## InSe (R3m, nanostructure, 5 layers, Photoluminescence, 300 K)
Experimental results
band gap: 1.5 eV